Computed values

With r²SCAN, we obtain for tetragonal LaMg6Cu2 (P4/mmm) a compression modulus of 49 GPa. Calculations on cubic Ta3Ni (Pm-3n) with r²SCAN yield a compression modulus of 217 GPa. Calculations on orthorhombic CaAu (Pnma) with r²SCAN yield a compression modulus of 54 GPa. With MACE-MPA-0 (machine-learned potential), we obtain for rhombohedral CaSb2ZrO6 (R3) a compression modulus of 47 GPa. With r²SCAN, we obtain for tetragonal Y5AgS8 (I-4) a compression modulus of 67 GPa. Calculations on hexagonal Rb8AuIn11 (P6_3/m) with r²SCAN yield a compression modulus of 13 GPa. Calculations on rhombohedral NaBe4P3 (R-3m) with PET-OMat-S (machine-learned potential) yield a compression modulus of 70 GPa. Calculations on Pd2CuBe (P4/mmm) with r²SCAN yield a compression modulus of 180 GPa. With r2SCAN+U, we obtain for CrSnAsO6 (P42nm) a compression modulus of 227 GPa. With r²SCAN, we obtain for triclinic SrPt2O4 (P-1) a compression modulus of 127 GPa. With r²SCAN, we obtain for tetragonal La5Ir3 (P4/ncc) a compression modulus of 63 GPa. Calculations on β-brass (CuZn) (Pm-3m) with r²SCAN yield a compression modulus of 136 GPa. Measurements on it find a bulk modulus of 116.2 GPa (from measured elastic constants). Calculations on orthorhombic ZnRuGa (Cmcm) with HSE06 yield a compression modulus of 134 GPa. With r²SCAN, we obtain for orthorhombic Gd11BiAl20O48 (F222) a compression modulus of 184 GPa. With GGA-PBEsol, we obtain for hexagonal Cr4Al23 (P6_3/mmc) a compression modulus of 107 GPa. With r²SCAN, we obtain for monoclinic Sc8ZrN6 (C2/m) a compression modulus of 150 GPa. With r²SCAN, we obtain for orthorhombic Sr4PdPt3 (Pmm2) a compression modulus of 52 GPa. With r²SCAN, we obtain for hexagonal SrPt3Ag2 (P6/mmm) a compression modulus of 132 GPa. With r²SCAN, we obtain for cubic ZrNi4Cu (F-43m) a compression modulus of 195 GPa. Calculations on rhombohedral NiSnO3 (nickel stannate) (R-3) with r2SCAN+U yield a compression modulus of 183 GPa. With HSE06, we obtain for hexagonal Ti6Se5O (P-62m) a compression modulus of 141 GPa. With r2SCAN+U, we obtain for HoCrTeO6 (P-31c) a compression modulus of 168 GPa. With GGA-PBEsol, we obtain for trigonal ordered Sn0.25Ge0.125Si0.625 (P3m1) a compression modulus of 71 GPa. Calculations on rhombohedral K4BeP2 (R-3m) with r²SCAN yield a compression modulus of 19 GPa.